Calculated properties

Within r²SCAN, tetragonal LaCoRuP2 [I-4m2] is found to have a cell volume per atom of 16.9 Å³ per atom.
orthorhombic HfTiB3 [Cmcm] was studied in r²SCAN, where its C44 equals 245 GPa, its C55 equals 177 GPa and its C66 equals 222 GPa.
Within r2SCAN+rVV10, a Co2MnSi(111) (Fm-3m)/Li2S(111) (Fm-3m) stack (remark: this method failed a lab check: work of separation) is found to have a work of separation of 1.87 J m⁻².
tetragonal Ca2La2In2N [I4_1/amd] was studied in r²SCAN, where its abs(C_Q) for La equals 137 MHz, its maximum lanthanum nuclear quadrupole resonance (NQR) frequency equals 29.3 MHz, its EFG tensor eigenvalue V_zz for In equals -12.4 ×10²¹ V/m², its EFG asymmetry (In) equals 0.23, its abs(C_Q) for In equals 232 MHz and its maximum indium nuclear quadrupole resonance (NQR) frequency equals 38.6 MHz.
Within r²SCAN, monoclinic YTiS3 [P2_1/c] is found to have a n(Y 4d) per atom summed over filled states of 1.8, a n(Ti 3d) per atom summed over filled states of 2.7, a centroid of the occupied Ti 3d PDOS (E_F = 0) of -3.00 eV, a n(S 3p) per atom summed over filled states of 4.7 and a centroid of the occupied S 3p PDOS (E_F = 0) of -3.88 eV.
AuCrF7 [C2/c] was studied in r2SCAN+U+rVV10, where its magnetization M equals 0.00 μ_B/atom.
Within HSE, an interstitial H atom in monoclinic Rb3Ac2BiS6 [C2/m] is found to have an E(+/−) - E_VBM of 2.24 eV and an E_CBM - E(+/−) of 1.52 eV.
Within HISS, tetragonal TaNi4 [I4/m] is found to have a frequency of the lowest Γ-point optical mode (negative values denote imaginary frequencies) of 152.6 cm⁻¹.
InGaTe [P3m1] (+2% uniaxial strain along [0001]) was studied in PET-OMAD-S (machine-learned potential) (remark: without LO-TO splitting), where its highest optical phonon frequency at Γ equals 136 cm⁻¹.
LaCr3(BO3)4 [R32] was studied in r2SCAN+U, where its band gap pressure coefficient equals 23.9 meV/GPa, its theoretical slope of E_g versus the natural logarithm of volume equals -4.18 eV, its theoretical hydrostatic deformation potential of the lowest direct gap (dE/d ln V) equals -4.18 eV, its d ln M/d ln V equals 0.16 and its hydrostatic bulk modulus equals 175 GPa.
Zn3ScAlO6 [R3m] (at 600 K) was studied in r²SCAN, where its κ_ph equals 9.5 W/m-K, its k_L (no isotope scattering) equals 9.7 W/m-K, its lattice thermal conductivity κ_L for 100 nm grains equals 6.8 W/m-K, its phonon thermal diffusivity equals 2.8 mm²/s, its C_V equals 3.43 MJ/(m³ K) and its anharmonic phonon linewidth as a percentage of phonon frequency (weighted by heat capacity) equals 2.6.
Within r²SCAN, orthorhombic CrCo [Pmma] is found to have a lattice parameter a of 3.972 Å, a lattice parameter b of 2.451 Å, a lattice constant c of 4.316 Å, a crystal density of 8.770 g cm⁻³, an avg. NN distance r_NN of 2.431 Å and a closest atom–atom distance of 2.431 Å.
HfCo on diamond(001) was studied in r²SCAN, where its interface energy per unit area equals 3.21 J m⁻².
Within r2SCAN + SOC, holes in ScPtBi [F-43m] (remark: The undoped crystal's own electrons and holes change the coefficient by 10 μV/K or more up to 10¹⁹ per cm³ at 300 K, up to 10²⁰ at 600 K and up to 10²⁰ at 900 K, and the second set's often at heavier doping and lower temperature too. Those values, of which some even have their sign reversed, hang on the gap, and on giving electrons and holes the same relaxation time. HSE06 gives these bands no gap) is found to have a maximum S²σ/τ at 300 K for abs(S) ≥ 100 μV/K of 4.0 ×10¹⁰ W/(m K² s), a maximum S²σ/τ at 600 K for abs(S) ≥ 100 μV/K of 11 ×10¹⁰ W/(m K² s) and a maximum S²σ/τ at 900 K for abs(S) ≥ 100 μV/K of 22 ×10¹⁰ W/(m K² s).
InMoO4 [Cmmm] was studied in Boltzmann equation in r2SCAN+U (remark: without scattering by spins), where its ratio of κ_ph along the most conductive direction to that along the least conductive (300 K, Boltzmann equation, r²SCAN+U) equals 2.87, its r2SCAN+U BTE phonon thermal conductivity κ_ph in the direction of poorest heat conduction at 300 K equals 9.74 W/m-K and its orientation-averaged phonon thermal conductivity at T = 300 K from r²SCAN+U Boltzmann transport calculations equals 17.31 W/m-K.
trigonal YPd2CuGa2 [P-3m1] was studied in GGA-PBEsol, where its density of electronic states g(E) within roughly 0.2 eV on either side of the Fermi level equals 0.449 states/eV per atom, its Hill shear modulus equals 23.08 GPa, its Hill-averaged Young's modulus equals 64.96 GPa, its elastic stiffness c11 equals 212.0 GPa, its elastic stiffness c12 equals 117.3 GPa and its elastic stiffness c13 equals 80.27 GPa.
Within MS-B86bl, trigonal Co2GaGe2 [P-3m1] is found to have a cell volume per atom of 13.5 Å³ per atom.
orthorhombic SrY2MnN4 [Cmcm] was studied in r²SCAN, where its mean net atomic charge of Sr from Bader analysis equals 1.49 e, its mean net atomic charge of Y from Bader analysis equals 1.98 e, its mean net atomic charge of Mn from Bader analysis equals 1.39 e and its mean net atomic charge of N from Bader analysis equals -1.71 e.
As measured, BiTeI (P3m1) has a formation enthalpy of -82.58 kJ/mol (298 K, EMF data of Aliev and Babanly 2008). Within r2SCAN+rVV10, trigonal BiTeI [P3m1] is found to have an enthalpy of formation of -0.41 eV per atom.
orthorhombic K2CuNbS4 [Fddd] was studied in r2SCAN+rVV10 (remark: without LO-TO splitting), where its highest optical phonon frequency at Γ equals 457 cm⁻¹.
Within r²SCAN, monoclinic Pb3S2Br2 [C2/m] is found to have a cell volume per atom of 33.2 Å³ per atom.
Within GGA-PBEsol, monoclinic CaPbP2O8 [C2/c] is found to have a directionally averaged hole effective mass (harmonic mean) of 1.888 m₀ and a median ħω of optical transitions of 8.671 eV.
orthorhombic Mg6Ga5Al [Immm] was studied in r²SCAN, where its Bader volume averaged over Mg sites equals 6.7 Å3, its Bader volume averaged over Ga sites equals 30.8 Å3 and its Bader volume averaged over Al sites equals 27.2 Å3.
tetragonal Ba3Co4Si16 [I4/mmm] was studied in r²SCAN, where its abs. cross section per particle volume (small sphere in water, 400–700 nm) equals 13 μm²/μm³ and its abs. cross section per particle volume (small sphere in water, 700–1350 nm) equals 5.6 μm²/μm³.
triclinic AgHgAt2 [P-1] was studied in r2SCAN+rVV10, where its distance between nearest mercury atoms equals 2.61 Å, its shortest Hg–At bond length equals 2.81 Å, its distance between nearest silver atoms equals 2.87 Å and its shortest Ag–At bond length equals 2.93 Å.
orthorhombic La2NiRh2 [Cmce] was studied in r²SCAN, where its abs. cross section per particle volume (small sphere in water, 400–700 nm) equals 12 μm²/μm³ and its abs. cross section per particle volume (small sphere in water, 700–1350 nm) equals 4.2 μm²/μm³.
Within RS-DDH, Hf-site vanadium in tetragonal Ba3Hf2O7 [I4/mmm] (1 of 4 replaced) (remark: doubtful) is found to have a theoretical largest gap near E_F of 3.409 eV and a total magnetic moment per cell of 1 μ_B.
Within r²SCAN, tetragonal La3Ta2N5S2 [I4/mmm] is found to have an enthalpy of formation of -1.88 eV per atom.
Within r²SCAN, cubic FeSn2 [Fm-3m] is found to have a ħω_p of 3.36 eV, a Fermi velocity v_F (rms) of 4.50 ×10⁵ m/s and a ρλ of 21.2 ×10⁻¹⁶ Ω m².
orthorhombic Hf2ZnGa3 [Cmmm] was studied in r²SCAN, where its C11 equals 216 GPa, its C12 equals 70.7 GPa, its C13 equals 84.8 GPa, its C22 equals 197 GPa, its C23 equals 68.4 GPa and its C33 equals 191 GPa.
Within r2SCAN + SOC, p-type conduction in paralaurionite (Pb(OH)Cl) is found to have a maximum power factor divided by relaxation time at 300 K of 11 ×10¹⁰ W/(m K² s), a maximum power factor divided by relaxation time at 600 K of 20 ×10¹⁰ W/(m K² s) and a maximum power factor divided by relaxation time at 900 K of 26 ×10¹⁰ W/(m K² s).
Within r2SCAN+rVV10, AgSnTeSe4 [Imma] is found to have a CIELAB lightness L* of 73, a redness (a*) of 0.00, a b* of -4 and a metric chroma C*_ab of 4.